DFT results

[DFT (PBEsol)] CdCl2-type NiI2 (R-3m): spin moment of Ni = 1.16 μB; vs experimental value: ordered moment = 1.6 μB (for Ni, at 4.2 K)
[DFT (PBE)] Mo3Ni2O8 (P6_3mc): spin moment of Ni = 1.48 μB; vs experimental value: ordered moment = 1.47 μB (hexagonal, polar honeycomb M2Mo3O8 type, single crystal, for Ni, 2 K, single-crystal neutron diffraction)